How well do first-principles methods describe UBN (Cmcm)?

Volume
- measured: 11.75 Å³/atom (diffraction)
- calculated, r2SCAN: 11.91 Å³/atom
- calculated, PBEsol: 11.12 Å³/atom
- calculated, PBE: 11.58 Å³/atom
- calculated, PET-MAD-S 1.6 (machine-learned potential): 11.81 Å³/atom

Density
- measured: 12.39 g/cm³ (orthorhombic, X-ray density from lattice parameters, X-ray diffraction)
- calculated, PBE: 12.56 g/cm³
- calculated, r2SCAN: 12.22 g/cm³